Calculated properties

Task: estimate the r²SCAN result for half-Heusler TiIrSb (space group F-43m).
Answer: electronic permittivity 16.2, ionic permittivity 8.09, refractive index 4.03, birefringence 0.000, reflectance below the gap 0.363 and electronic polarisability 11.5 Å³ per formula unit

Task: estimate the r²SCAN+U and HSE06 result for SrMgNiF6 (space group P-31c).
Answer: electronic permittivity 2.04, ionic permittivity 3.87, refractive index 1.43, birefringence 0.010, reflectance below the gap 0.031 and electronic polarisability 7.62 Å³ per formula unit

Q: What does HSE06 give for O12Rh2S3 (space group No. 148)?
A: The electronic permittivity is 3.59, the refractive index is 1.89, the birefringence is 0.010, the reflectance below the gap is 0.095 and the electronic polarisability is 23.4 Å³ per formula unit.

Task: estimate the r²SCAN result for Ba3(BO3)P (space group P63/mmc).
Answer: electronic permittivity 4.70, ionic permittivity 10.1, refractive index 2.17, birefringence 0.025, reflectance below the gap 0.136 and electronic polarisability 23.6 Å³ per formula unit

Task: estimate the r²SCAN+U and HSE06 result for Zn3V4(PO4)6 (space group P-1).
Answer: electronic permittivity 3.28, ionic permittivity 6.18, refractive index 1.81, birefringence 0.046, reflectance below the gap 0.083 and electronic polarisability 42.0 Å³ per formula unit

Task: estimate the HSE06 result for N6Sr (space group No. 70).
Answer: electronic permittivity 2.80, refractive index 1.67, birefringence 0.361, reflectance below the gap 0.064 and electronic polarisability 9.35 Å³ per formula unit

Task: estimate the r²SCAN+U and HSE06 result for Mg6MnNiO8 (space group No. 123).
Answer: electronic permittivity 3.44, ionic permittivity 7.76, refractive index 1.85, birefringence 0.038, reflectance below the gap 0.089 and electronic polarisability 16.3 Å³ per formula unit

Task: estimate the r²SCAN and r²SCAN+rVV10 result for Ba3P2Se8 (space group No. 164) (remark: has imaginary modes).
Answer: electronic permittivity 5.90, refractive index 2.43, birefringence 0.029, reflectance below the gap 0.174, electronic polarisability 55.7 Å³ per formula unit and highest polar longitudinal frequency 496 cm-1

Task: estimate the r²SCAN and HSE06 result for AsCrS (space group No. 198).
Answer: electronic permittivity 12.2, ionic permittivity 1.20, refractive index 3.50, birefringence 0.000, reflectance below the gap 0.309 and electronic polarisability 9.93 Å³ per formula unit

Q: What does HSE06 give for CrMg14MnO16 (space group No. 47)?
A: The electronic permittivity is 3.21, the refractive index is 1.79, the birefringence is 0.011, the reflectance below the gap is 0.080 and the electronic polarisability is 30.8 Å³ per formula unit.

Q: What does HSE06 give for GaLiO2 (space group No. 33)?
A: The electronic permittivity is 2.98.
Measurements on it find an electronic permittivity of 3.05 (along a).

Task: estimate the r²SCAN result for wulfenite (PbMoO4) (space group I41/a).
Answer: electronic permittivity 4.91, ionic permittivity 23.5, refractive index 2.22, birefringence 0.089, reflectance below the gap 0.143 and electronic polarisability 12.1 Å³ per formula unit
Experiment gives it a refractive index of 2.26 (at 633 nm, lower of two principal indices) and a size of the birefringence of 0.12 (wulfenite, single crystal, at 589 nm).